DFT results

- MgNiPuO6 in C2/c: r2SCAN+U m*_DOS (electrons) 3.0 mₑ, effective density of states in the conduction band at 300 K 1.3e+20 cm⁻³, energy separation to the next conduction band of the same spin 0.00 eV, separation between the spin-up and spin-down conduction band minima 0.60 eV, hole effective mass 2.9 mₑ, mh* (DOS) 4.0 mₑ
- B2C2Er in P4/mbm, No. 127: r2SCAN with spin–orbit coupling (remark: The undoped crystal's own electrons and holes change the coefficient by 10 μV/K or more up to 10²¹ per cm³ at 300 K, up to 10²¹ at 600 K and up to 10²¹ at 900 K, and the second set's often at heavier doping and lower temperature too. Those values, of which some even have their sign reversed, hang on the overlap, and on giving electrons and holes the same relaxation time. r2SCAN can close a real gap. In the DFT code and without spin-orbit coupling, HSE06 gives these bands no gap) undoped electrical conductivity over relaxation time along the a axis at 300 K 580 ×10¹⁸ per Ω m s, undoped electrical conductivity over relaxation time along the a axis at 600 K 580 ×10¹⁸ per Ω m s, undoped electrical conductivity over relaxation time along the a axis at 900 K 570 ×10¹⁸ per Ω m s, intrinsic c-axis conductivity per unit relaxation time (σc/τ) at T = 300 K 570 ×10¹⁸ per Ω m s, intrinsic c-axis conductivity per unit relaxation time (σc/τ) at T = 600 K 560 ×10¹⁸ per Ω m s, intrinsic c-axis conductivity per unit relaxation time (σc/τ) at T = 900 K 560 ×10¹⁸ per Ω m s
- AuNi6Zn2 in C2/m, No. 12: r2SCAN meta-GGA Fermi-level DOS including spin-orbit effects 0.92 per eV per atom
- AgCuO2 in C2/m: HSE06 with spin–orbit coupling conductivity-to-relaxation-time ratio (undoped, most conductive direction, 600 K) 0.017 ×10¹⁸ per Ω m s, conductivity-to-relaxation-time ratio (undoped, most conductive direction, 900 K) 0.43 ×10¹⁸ per Ω m s, relaxation-time-normalized conductivity at 600 K (undoped, second-highest principal value) 0.0070 ×10¹⁸ per Ω m s, relaxation-time-normalized conductivity at 900 K (undoped, second-highest principal value) 0.18 ×10¹⁸ per Ω m s, σ/τ (no doping, third principal direction, T = 600 K) 0.0024 ×10¹⁸ per Ω m s, σ/τ (no doping, third principal direction, T = 900 K) 0.053 ×10¹⁸ per Ω m s
- CuNdO8W2 in P-1, No. 2: r2SCAN meta-GGA centre wavenumber of the strongest Raman band 913 cm^-1, percentage of the total Raman spectral area in the strongest line 32, scattering efficiency of the strongest Raman line 1900 ×10⁻⁹ per cm per sr, total Raman scattering efficiency S 6000 ×10⁻⁹ per cm per sr, orientationally averaged clamped-ion permittivity 4.85
- ZnSnSb2(110)/CdTe(110) heterostructure: r2SCAN+rVV10 with dielectric-dependent hybrid r2SCAN band edges (remark: not checked against measurements) valence band discontinuity ΔEv (positive if higher in ZnSnSb2) 0.93 eV, conduction band discontinuity ΔEc (positive if higher in ZnSnSb2) -0.36 eV
- V2WOs in Fm-3m: r2SCAN meta-GGA ε″ (interband, 3 eV) 27, ε″ (interband, 5 eV) 20
- wurtzite CdTe in P6_3mc, No. 186, Ag_Cd, optimal growth conditions for forming the defect: r2SCAN+rVV10 with HSE06 band edges energy of formation for net charge 0 with the electron chemical potential at the VBM 0.94 eV, energy of formation for net charge -1 with the electron chemical potential at the VBM 1.07 eV
- Cu5Mg in Cmmm, No. 65, with the lattice vectors of MgNi5: EAM (force field) lowest q = 0 optical phonon frequency ν_opt (minus sign if imaginary) 87.69 cm^-1
- C5H13NO7 in P2_1, No. 4: HSE06 hybrid DFT theoretical band gap 6.33 eV
- β-pyrochlore CsO6W2: r2SCAN meta-GGA net magnetic moment μ 0.11 μB per atom
- Ga7Hf in Fm-3m, No. 225: r2SCAN meta-GGA Fermi-level DOS including spin-orbit effects 0.38 per eV per atom
- ordered Ga0.2Al0.8Sb in Imm2, No. 44: r2SCAN+rVV10 mean Bader atomic volume of gallium 20.5 Å^3, mean Bader atomic volume of aluminum 10.1 Å^3, mean Bader atomic volume of antimony 45.9 Å^3
- In3AlAs3P in P3m1: r2SCAN meta-GGA ΔHf -0.42 eV atom⁻¹
- C9H6O7Sr in P-1, No. 2: r2SCAN+rVV10 ΔE_hull 132 meV atom⁻¹, cohesive energy of the solid 5.50 eV atom⁻¹, density 2.23 g cm⁻³
- VFe2Ni in P4/mmm: DFT (PBEsol) transport e-ph coupling strength of minority-spin electrons 0.54
- Al2H9K3 in P6_3/mmc, No. 194: r2SCAN meta-GGA ΔE_hull 0.0 meV atom⁻¹, cohesive energy of the solid 2.50 eV atom⁻¹, density 1.52 g cm⁻³
- HfTa2Mo in P4/mmm: DFT (PBEsol) lowest q = 0 optical phonon frequency ν_opt (minus sign if imaginary) 79.46 cm^-1, basal-plane resistivity due to electron-phonon scattering at 300 K 22.32 μΩ·cm, phonon-limited electrical resistivity ρc at 300 K 35.58 μΩ·cm, EPC constant λ 0.973, electronic MFP λe (T = 300 K) 2.831 nm
- FeRuSi2 in Pmma, No. 51: r2SCAN meta-GGA first-neighbor distance r(Fe–Si) 2.34 Å, first-neighbor distance r(Ru–Si) 2.46 Å
- BGa7N8 in Cm, No. 8, V_N, on the 4b lattice site at 0.08, 0.28, 0.53: HSE06 hybrid DFT (remark: further charges may be stable) zero-phonon energy for electron capture at a centre of charge +2 3.06 eV, Franck-Condon shift dFC for capture of an electron by a center of charge +2 0.99 eV, mean phonon energy of the q → q − 1 electron-capture transition with q = +2 46 meV, lower-bound Huang-Rhys factor for capture of an electron by the defect with charge +2 21.7, classical electron capture barrier ΔEb (initial charge +2) 1.08 eV, luminescence band maximum for radiative capture of an electron by the defect with charge +2 2.07 eV
- Bi4O11Ru2 in P-1, No. 2: r2SCAN meta-GGA modulus of the Ru atomic spin moment with SO coupling 1.23 μ_B
- AgBi3O10P2 in P1, No. 1, Sr_Ag: r2SCAN with HSE06 band edges zero-phonon line energy E_ZPL for capture of a hole by the defect with charge 0 2.80 eV, Franck–Condon shift for hole capture at charge 0 1.25 eV, average phonon energy for hole capture in charge state 0 43 meV, lower limit of the Huang-Rhys parameter for hole capture at q = 0 29.3, classical barrier ΔEb for non-radiative hole capture in the 0 charge state 0.48 eV, PL peak position for radiative hole capture by the 0 charge state 1.55 eV
- ferroelectric LiTaO3 in R3c, F on O's site, in the growth that favours it most: r2SCAN with HSE06 band edges (remark: further charges may be stable) energy of formation for net charge +1 with the electron chemical potential at the VBM -3.81 eV
- Ir3K2O12Pa in C2, No. 5: r2SCAN meta-GGA K 3p orbital occupancy per atom 6.0, mean energy of the filled potassium 3p states measured from the Fermi level -13.09 eV, Pa 6d orbital occupancy per atom 1.6, mean energy of the filled protactinium 6d states measured from the Fermi level -3.97 eV, Pa 5f orbital occupancy per atom 1.5, mean energy of the filled protactinium 5f states measured from the Fermi level -2.46 eV
- Mg7NiO16Si4 in P-1, No. 2: HSE06 hybrid DFT theoretical band gap 5.61 eV
- C14H14BrNO2 in Cc, No. 9: r2SCAN+rVV10 C 2p orbital occupancy per atom 2.8, occupied C 2p band center relative to the valence band maximum -4.28 eV, H 1s orbital occupancy per atom 0.7, occupied H 1s band center relative to the valence band maximum -5.01 eV, O 2p orbital occupancy per atom 4.6, occupied O 2p band center relative to the valence band maximum -2.85 eV
- Ni3TeO6 in R3: r2SCAN meta-GGA ΔHf -1.18 eV atom⁻¹ [observed: formation enthalpy -1265 kJ/mol (powder, 298 K, transpiration vapour pressure)]
- ZrAg5 in P-62m: DFT (PBEsol) lowest q = 0 optical phonon frequency ν_opt (minus sign if imaginary) 69.29 cm^-1, basal-plane resistivity due to electron-phonon scattering at 300 K 18.18 μΩ·cm, phonon-limited electrical resistivity ρc at 300 K 27.82 μΩ·cm, EPC constant λ 0.340, electronic MFP λe (T = 300 K) 6.394 nm
- Ba4Cu2Nd2O9 in P-4n2, No. 118: r2SCAN meta-GGA (remark: 4f levels left out) ΔE_hull 0.0 meV atom⁻¹, density 6.63 g cm⁻³, total magnetic moment μ_tot excluding 4f electrons 0.00 μB per formula unit
- Co24Mn5 in I-43m, No. 217: r2SCAN meta-GGA volume per atom 11.4 Å^3/atom
- AgNaPdSe2 in C2/m, No. 12: r2SCAN meta-GGA density 5.55 g cm⁻³, energy relative to the most stable decomposition products 29 meV atom⁻¹, cohesive energy of the solid 3.20 eV atom⁻¹
- Pr3TiSb5 in P63/mcm: r2SCAN+rVV10 DOS at EF 0.35 per eV per atom